DFT results

Compound	Space group	Case	Functional	Remark	Result	measured
tetragonal MnCoRhSb	P4/nmm, #129	-	r2SCAN	-	largest atomic moment 3.84 μB; magnetisation 1.20 T; size of the spin polarisation at Fermi level 97 %; lead of parallel spins over the best other order 87 meV per magnetic atom	MnCoRhSb (alloy, F-43m): saturation moment per atom = 1.375 μB (5 K, SQUID magnetometry)
monoclinic NpSn2Cl8	C2/m, #12	-	HSE06	-	calculated band gap 2.62 eV	-
witherite (barium carbonate)	Pnma, #62	C and O on each other's sites, charge: 0	r2SCAN	-	energy to exchange two nearby atoms 15.00 eV	-
tetragonal MgXe2	P4/nmm, #129	-	r2SCAN+rVV10	-	mean Bader basin volume (Mg) 40.6 Å³; mean Bader basin volume (Xe) 52.8 Å³	-
orthorhombic V3NbC2N2	Pmm2, #25	-	PET-OMat-S (machine-learned potential)	-	lowest optical phonon at the zone centre (negative if imaginary) 146.8 cm⁻¹	-
triclinic MgGa2Te2Se2	P1, #1	-	r2SCAN+rVV10	-	hole mass (at 20° from [01−1]) 0.29 m_e; hole mass (at 2° from a) 1.6 m_e; hole mass (at 16° from the normal to the ac plane) 6.2 m_e	-
tetragonal Cu2ZnHfS4	I-42m, #121	-	r2SCAN	-	mean on site force constant (Cu) 61 N/m; mean on site force constant (Zn) 99 N/m; mean on site force constant (Hf) 271 N/m; mean on site force constant (S) 155 N/m	-
monoclinic GaRuO4(001) surface	P21/c, #14	terminated by 2 O, with GaRu beneath	r2SCAN	-	outer atoms move out from slab middle (O) -0.03 Å	-
ScVO3	Pnma	+0.5% uniaxial strain along [010]	r2SCAN+D3(BJ)-ATM	-	largest spin moment on one atom 1.594 μB	-
triclinic BiMnO(PO4)	P-1, #2	-	r2SCAN+U	-	net moment 0.00 μB/atom	-
hexagonal Hf5Sn3Se	P63/mcm, #193	-	r2SCAN	-	electrons per atom (filled shells, Se 4p) 4.4; band centre from the Fermi level (filled shells, Se 4p) -5.67 eV	-
Mg2ZrO4	Fd-3m	neutral Mg vacancy, 28-atom cell, from the pure elements	MS-PBEl	doubtful: it includes the strain energy of another functional's geometry	defect formation energy 8.91 eV	-